DFT results

* Li₁₅Nb₁₆O₄₈ (R3, No. 146): r2SCAN convex hull distance ΔE_hull 24 meV per atom, cohesive energy of the solid 6.09 eV per atom, density of states at the Fermi energy 0.21 per eV per atom, unrenormalized Sommerfeld coefficient γ_0 38.7 mJ/(mol K²), ρ 4.62 g/cc
* Nb₆ZnIn (Cmmm, No. 65): r2SCAN convex hull distance ΔE_hull 49 meV per atom, cohesive energy of the solid 5.35 eV per atom, density of states at the Fermi energy 0.64 per eV per atom, unrenormalized Sommerfeld coefficient γ_0 12.00 mJ/(mol K²), ρ 8.58 g/cc
* Ac3Ni2GaO9 (P-3m1): r2SCAN+U convex hull distance ΔE_hull 12 meV per atom, density of states at the Fermi energy 0.09 per eV per atom, unrenormalized Sommerfeld coefficient γ_0 3.3 mJ/(mol K²), ρ 9.31 g/cc, energy of formation including the spin-orbit interaction -2.654 eV per atom
* CaLaPd2 (Fm-3m): r2SCAN convex hull distance ΔE_hull 47 meV per atom, cohesive energy of the solid 4.29 eV per atom, density of states at the Fermi energy 0.56 per eV per atom, unrenormalized Sommerfeld coefficient γ_0 5.28 mJ/(mol K²), ρ 7.00 g/cc
* Cu₃NbTeSe₃ (R3m, No. 160): r2SCAN entropy of lattice vibrations at 50 K 38.4 J/(mol K), entropy of lattice vibrations at 100 K 109.6 J/(mol K), entropy of lattice vibrations at 200 K 220.0 J/(mol K), entropy of lattice vibrations at 298 K 293.6 J/(mol K), entropy of lattice vibrations at 600 K 428.8 J/(mol K), entropy of lattice vibrations at 1000 K 529.6 J/(mol K)
* Y₂Mo₂O₇ (I4₁/a, No. 88): r2SCAN+U entropy of lattice vibrations at 50 K 13 J/(mol K), entropy of lattice vibrations at 100 K 53 J/(mol K), entropy of lattice vibrations at 200 K 142 J/(mol K), entropy of lattice vibrations at 298 K 220 J/(mol K), entropy of lattice vibrations at 600 K 386 J/(mol K), entropy of lattice vibrations at 1000 K 520 J/(mol K)
* Y₂RuSi (P2₁/m, No. 11): r2SCAN convex hull distance ΔE_hull 72 meV per atom, cohesive energy of the solid 5.44 eV per atom, density of states at the Fermi energy 0.58 per eV per atom, unrenormalized Sommerfeld coefficient γ_0 5.48 mJ/(mol K²), ρ 5.80 g/cc
* Sr₃Ir₂O₇ (I4/mmm, No. 139): r2SCAN convex hull distance ΔE_hull 66 meV per atom, cohesive energy of the solid 5.28 eV per atom, density of states at the Fermi energy 0.35 per eV per atom, unrenormalized Sommerfeld coefficient γ_0 10.0 mJ/(mol K²), ρ 7.94 g/cc, energy of formation including the spin-orbit interaction -2.018 eV per atom
* ordered In₀.₅Ga₀.₅VO₄ (C2/m, No. 12): r2SCAN isotropically averaged linear thermal expansion coefficient (TEC) at room temperature 5.356 10⁻⁶/K, heat-capacity-weighted average of the mode Grüneisen parameters at room temperature 0.623, isobaric heat capacity at room temperature 108.66 J/(mol K), S(298.15 K) 106.32 J/(mol K)
* NiPt₆Cu (C2/m, No. 12): r2SCAN convex hull distance ΔE_hull 43 meV per atom, cohesive energy of the solid 5.41 eV per atom, density of states at the Fermi energy 1.08 per eV per atom, unrenormalized Sommerfeld coefficient γ_0 20.40 mJ/(mol K²), ρ 18.61 g/cc, energy of formation including the spin-orbit interaction -0.074 eV per atom
* K₂BaAcF₈ (I4̄m2, No. 119): r2SCAN convex hull distance ΔE_hull 78 meV per atom, cohesive energy of the solid 4.70 eV per atom, density of states at the Fermi energy 1.30 per eV per atom, unrenormalized Sommerfeld coefficient γ_0 36.7 mJ/(mol K²), ρ 4.32 g/cc, energy of formation including the spin-orbit interaction -3.514 eV per atom
* RuGe (Pm3̄m, No. 221): PET-OMAD-S (machine-learned potential) isotropically averaged linear thermal expansion coefficient (TEC) at room temperature 10.87 10⁻⁶/K, heat-capacity-weighted average of the mode Grüneisen parameters at room temperature 2.447, isobaric heat capacity at room temperature 48.14 J/(mol K), S(298.15 K) 63.66 J/(mol K)
* Co(NO₃)₂·2H₂O (P2₁/c, No. 14): r2SCAN+U+rVV10 entropy of lattice vibrations at 50 K 16 J/(mol K), entropy of lattice vibrations at 100 K 64 J/(mol K), entropy of lattice vibrations at 200 K 156 J/(mol K), entropy of lattice vibrations at 298 K 230 J/(mol K), entropy of lattice vibrations at 600 K 400 J/(mol K), entropy of lattice vibrations at 1000 K 554 J/(mol K)
* hematite (Fe₂O₃): harmonic phonons (r2SCAN+U, with PBEsol+U's Born charges) vibrational entropy at 298 K (r2SCAN+U) 85.0 J/(mol K), harmonic isochoric heat capacity at 298 K from r2SCAN with a Hubbard U correction 95.5 J/(mol K), lowest phonon frequency at cell-doubling wave vectors (r2SCAN+U, negative if imaginary) 123 cm-1, first phononic bandgap edge ratio f_upper/f_lower from r2SCAN+U (1 when there is no gap) 1, highest Γ-point phonon frequency without LO-TO splitting (r2SCAN+U) 661 cm-1, largest imaginary phonon frequency (r2SCAN+U, reported as negative, 0 if none) 0 cm-1; vs experiment: standard entropy 87 J/(mol K) (trigonal), heat capacity 103.9 J/(mol K) (298.15 K), highest zone-centre phonon 614 cm⁻¹ (corundum-type alpha, powder, Raman)
* Ti₁₁Se₄ (C2/m, No. 12): r2SCAN C_V at 50 K 58 J/(mol K), C_V at 100 K 195 J/(mol K), C_V at 200 K 310 J/(mol K), C_V at 298 K 344 J/(mol K), C_V at 600 K 366 J/(mol K), C_V at 1000 K 370 J/(mol K)
* WFeAl (I4mm, No. 107): r2SCAN convex hull distance ΔE_hull 117 meV per atom, cohesive energy of the solid 5.46 eV per atom, density of states at the Fermi energy 0.43 per eV per atom, unrenormalized Sommerfeld coefficient γ_0 3.06 mJ/(mol K²), ρ 10.97 g/cc, energy of formation including the spin-orbit interaction -0.039 eV per atom
* Co (Im3̄m, No. 229): r2SCAN convex hull distance ΔE_hull 0.0 meV per atom, cohesive energy of the solid 4.73 eV per atom, density of states at the Fermi energy 0.93 per eV per atom, unrenormalized Sommerfeld coefficient γ_0 2.18 mJ/(mol K²), ρ 8.92 g/cc; vs experiment: Co (P63/mmc): Sommerfeld coefficient 4.75 mJ/(mol K²) (low-temperature specific heat); Co (hcp, P63/mmc): cohesive energy 102 kcal/mol, or 4.42 eV per atom (heat of sublimation), density 8.8 g/cm³ (298 K)
* GaSi₂Sb (I4̄2d, No. 122), element: Si: r2SCAN+rVV10, harmonic, at constant volume r²SCAN-calculated harmonic lattice heat capacity C_v at 298 K 88.4 J/(mol K)
* Ni₃GaGe₃ (R3̄, No. 148): r2SCAN convex hull distance ΔE_hull 110 meV per atom, cohesive energy of the solid 4.23 eV per atom, density of states at the Fermi energy 0.24 per eV per atom, unrenormalized Sommerfeld coefficient γ_0 3.92 mJ/(mol K²), ρ 7.62 g/cc
* Rb3Ce3MgSe8 (R-3m): r2SCAN+rVV10 convex hull distance ΔE_hull 66 meV per atom, cohesive energy of the solid 4.35 eV per atom, density of states at the Fermi energy 0.94 per eV per atom, unrenormalized Sommerfeld coefficient γ_0 33.1 mJ/(mol K²), ρ 4.53 g/cc
* (110) HfFePtAl surface (F4̄3m, No. 216), 4.4 Å thick film: PBEsol+DMFT electronic heat capacity coefficient 14.876 mJ/(mol K²)
* LiGd2IrO6 (P21/c): r2SCAN convex hull distance ΔE_hull 0.0 meV per atom, cohesive energy of the solid 5.92 eV per atom, density of states at the Fermi energy 0.07 per eV per atom, unrenormalized Sommerfeld coefficient γ_0 1.6 mJ/(mol K²), ρ 8.75 g/cc, energy of formation including the spin-orbit interaction -2.558 eV per atom
* Fe₂Ni₄Al₂₇ (P1, No. 1): r2SCAN convex hull distance ΔE_hull 2 meV per atom, cohesive energy of the solid 4.04 eV per atom, density of states at the Fermi energy 0.24 per eV per atom, unrenormalized Sommerfeld coefficient γ_0 19.1 mJ/(mol K²), ρ 3.64 g/cc
* PtGeO₄ (C2/m, No. 12): r2SCAN+rVV10 C_V at 50 K 12.0 J/(mol K), C_V at 100 K 31.2 J/(mol K), C_V at 200 K 73.8 J/(mol K), C_V at 298 K 103.2 J/(mol K), C_V at 600 K 135.0 J/(mol K), C_V at 1000 K 144.0 J/(mol K)
* Sn₃NbGa₂N₂ (P3m1, No. 156): PBEsol+DMFT electronic heat capacity coefficient 8.064 mJ/(mol K²)
* Ti₃InC₂ (P6₃/mmc, No. 194): r2SCAN convex hull distance ΔE_hull 0.0 meV per atom, cohesive energy of the solid 6.17 eV per atom, density of states at the Fermi energy 0.27 per eV per atom, unrenormalized Sommerfeld coefficient γ_0 3.90 mJ/(mol K²), ρ 5.84 g/cc
* MgFePd₁₄ (P4/mmm, No. 123): r2SCAN convex hull distance ΔE_hull 16 meV per atom, cohesive energy of the solid 4.16 eV per atom, density of states at the Fermi energy 0.95 per eV per atom, unrenormalized Sommerfeld coefficient γ_0 35.7 mJ/(mol K²), ρ 10.98 g/cc
* melt-quenched amorphous 61.4HfO₂-20.5Al₂O₃-18.1SiO₂ (mol%): r2SCAN+rVV10 (remark: a learned potential made the glass) vibrational entropy S_vib at room temperature 2.04 k_B per atom, zero-point vibrational energy (ZPVE) 80.5 meV per atom
* Pr₅Si₃ (I4/mcm, No. 140): r2SCAN convex hull distance ΔE_hull 0.0 meV per atom, density of states at the Fermi energy 0.61 per eV per atom, unrenormalized Sommerfeld coefficient γ_0 11.52 mJ/(mol K²), ρ 5.98 g/cc, net magnetic moment excluding 4f moments 0.95 μB per formula unit
* SiS2 (P21/c): r2SCAN+rVV10 C_V at 50 K 13.5 J/(mol K), C_V at 100 K 29.1 J/(mol K), C_V at 200 K 49.8 J/(mol K), C_V at 298 K 60.3 J/(mol K), C_V at 600 K 70.5 J/(mol K), C_V at 1000 K 73.2 J/(mol K); vs experiment: SiS2 (Ibam): heat capacity 77.5 J/(mol K) (298 K)
* FeIr2 (Cmcm): r2SCAN C_V at 50 K 21.3 J/(mol K), C_V at 100 K 49.8 J/(mol K), C_V at 200 K 66.9 J/(mol K), C_V at 298 K 71.1 J/(mol K), C_V at 600 K 73.8 J/(mol K), C_V at 1000 K 74.4 J/(mol K)
* KFeH4P4O14 (P-1): r2SCAN+U+rVV10 entropy of lattice vibrations at 50 K 29 J/(mol K), entropy of lattice vibrations at 100 K 94 J/(mol K), entropy of lattice vibrations at 200 K 228 J/(mol K), entropy of lattice vibrations at 298 K 346 J/(mol K), entropy of lattice vibrations at 600 K 629 J/(mol K), entropy of lattice vibrations at 1000 K 888 J/(mol K)